Computed values

Compound	Space group	System	Theory	Mean linear thermal expansivity at 300 K [×10⁻⁶ K⁻¹]	Mode-averaged Grüneisen parameter at T = 300 K	C_P(T = 300 K) [J/(mol K)]	S at 298.15 K [J/(mol K)]	experiment
Mg₂AgPdSb₂	P-4m2, #115	-	PET-OMAD-S (machine-learned potential)	15.99	1.782	146.82	223.98	-
body-centered cubic Li	-	-	GGA-PBEsol	39.12	0.855	23.64	27.45	linear thermal expansion coefficient = 45 10⁻⁶/K (298 K), Grüneisen parameter = 0.9 (298 K), heat capacity = 23.6 J/(mol K) (298.15 K), standard entropy = 28 J/(mol K) (298.2 K, heat capacity integration)
Sn₃PbTe₄	Pm-3m, #221	-	PET-OMAD-S (machine-learned potential)	21.75	2.118	205.28	414.80	-
BaSr	Pm-3m	-	GGA-PBEsol	22.70	0.926	52.48	117.76	-
periclase (MgO)	-	-	GGA-PBEsol	10.91	1.558	37.94	27.92	linear thermal expansion coefficient = 13 10⁻⁶/K (mean up to 1000 C), Grüneisen parameter = 1.52 (thermodynamic properties analysis), heat capacity = 37.11 J/(mol K) (298 K), standard entropy = 6.4 cal/(mol K) (298 K, low-temperature heat capacity)
zinc blende BeS	F-43m, #216	-	PET-OMAD-S (machine-learned potential)	5.740	0.752	36.38	30.68	heat capacity = 34 J/(mol K) (298 K), standard entropy = 8.4 cal/(mol K) (298 K)
defect chalcopyrite CdIn₂Te₄	I-4, #82	-	PET-OMAD-S (machine-learned potential)	12.23	0.797	171.78	330.54	-
B2 YZn	Pm-3m, #221	-	GGA-PBEsol	12.09	1.278	50.62	84.00	-
B3 AlSb	-	-	PET-OMAD-S (machine-learned potential)	2.377	0.274	45.50	65.32	linear thermal expansion coefficient = 3.7 10⁻⁶/K (zincblende, 300 K), Grüneisen parameter = 0.6 (high-temperature value, thermal expansion), heat capacity = 48.4 J/(mol K) (273 K), standard entropy = 64.9 J/(mol K) (cubic, 298 K)
zinc blende ZnTe	-	-	PET-OMAD-S (machine-learned potential)	8.095	0.837	48.34	81.82	linear thermal expansion coefficient = 8.19 10⁻⁶/K (cubic, 283 K), Grüneisen parameter = 0.07 (zincblende, low-temperature limit, from thermal expansion), heat capacity = 51 J/(mol K) (sphalerite, 298 K), standard entropy = 77.8 J/(mol K) (zincblende, 298 K)
Cd₂SeS	Cm, #8	-	PET-OMAD-S (machine-learned potential)	3.795	0.423	94.72	160.36	-
rock salt CsF	-	-	GGA-PBEsol	34.73	1.776	51.30	92.40	linear thermal expansion coefficient = 33.6 10⁻⁶/K (NaCl structure, 250 K), Grüneisen parameter = 1.49 (expansion), heat capacity = 50.66 J/(mol K) (B1, 298 K), standard entropy = 92.8 J/(mol K) (298 K)
rock-salt ScAs	Fm-3m	at 5 GPa	GGA-PBEsol	8.350	1.396	46.46	56.08	-
rock salt CsCl	-	-	PET-OMAD-S (machine-learned potential)	44.41	1.903	52.98	105.62	CsCl (Pm-3m): linear thermal expansion coefficient = 53 10⁻⁶/K, Grüneisen parameter = 1.97 (expansion), heat capacity = 52.08 J/(mol K) (279.54 K), standard entropy = 101.17 J/(mol K) (298 K)
CuAu-ordered Ga₂AsP	P-4m2, #115	-	GGA-PBEsol	5.643	0.742	90.60	118.36	GaP0.5As0.5 (alloy, F-43m): linear thermal expansion coefficient = 5.91 10⁻⁶/K (lattice constant measurements)
NaCl-type SrS	-	-	PET-OMAD-S (machine-learned potential)	14.27	1.494	48.26	68.92	linear thermal expansion coefficient = 14 10⁻⁶/K (rock salt, 298 K), heat capacity = 48.7 J/(mol K) (298 K), standard entropy = 68.2 J/(mol K) (cubic, 298 K)
Mg₄PbGe	P4/mmm, #123	-	PET-OMAD-S (machine-learned potential)	20.44	1.613	145.26	206.22	-
rock salt BaTe	Fm-3m, #225	-	GGA-PBEsol	14.71	1.450	50.16	100.08	standard entropy = 99.6 J/(mol K) (298 K)
ZnO	F-43m, #216	-	PET-OMAD-S (machine-learned potential)	3.398	0.513	40.46	45.74	ZnO (P63mc): linear thermal expansion coefficient = 4 10⁻⁶/K (average coefficient), standard entropy = 43.64 J/(mol K) (single crystal, 298.15 K, calorimetry); ZnO (wurtzite, P63mc): Grüneisen parameter = 0.806 (single crystal, 293 K, ultrasonic pulse), heat capacity = 40.2 J/(mol K) (298 K)
NaI	Fm-3m, #225	under 2 GPa	GGA-PBEsol	25.96	1.533	50.28	89.98	NaI (Fm-3m) at ambient pressure: linear thermal expansion coefficient = 45 10⁻⁶/K (295 K, compiled room-temperature measurements), heat capacity = 52.09 J/(mol K) (298 K), standard entropy = 98.5 J/(mol K) (298 K); NaI (NaCl structure, Fm-3m) at ambient pressure: Grüneisen parameter = 1.66 (298 K, thermal expansion data)
M'-YTaO4	P2/c	-	PET-OMAD-S (machine-learned potential)	8.137	1.331	115.68	115.74	standard entropy = 115.6 J/(mol K) (M' monoclinic, powder, 298 K, cryogenic heat capacity measurements); YTaO4 (C2/c): linear thermal expansion coefficient = 10 10⁻⁶/K (polycrystal, 298 to 1673 K, push-rod dilatometry)
fluorite CdF₂	Fm-3m, #225	-	PET-OMAD-S (machine-learned potential)	17.97	2.003	69.72	84.78	linear thermal expansion coefficient = 22 10⁻⁶/K (fluorite, single crystal, 295 K), Grüneisen parameter = 2.45, heat capacity = 66.99 J/(mol K) (fluorite, 295 K), standard entropy = 77.4 J/(mol K) (single crystal, 298 K)
rock salt NbC	-	under 7.5 GPa	GGA-PBE	5.387	1.922	37.44	35.00	NbC (B1, Fm-3m) at ambient pressure: heat capacity = 36.8 J/(mol K); NbC (Fm-3m) at ambient pressure: standard entropy = 8.9 cal/(mol K) (298 K); NbC (fcc, Fm-3m) at ambient pressure: linear thermal expansion coefficient = 6.7 10⁻⁶/K
YZrB₄	Pmmm, #47	-	GGA-PBEsol	5.386	1.301	102.54	79.74	-